Calculated properties

FeSb2F12 in P-1 / r²SCAN+U+rVV10 / formation energy relative to the convex hull: 0.0 meV/atom / mass density: 4.48 g/cm³ / E_form (SOC): -2.494 eV per atom
Heusler Mn2VGa / RPBE / magnetic moment: 0.50 μB per atom; vs lab value: saturation moment per atom = 0.45 μB (polycrystal, 5 K, SQUID VSM magnetisation)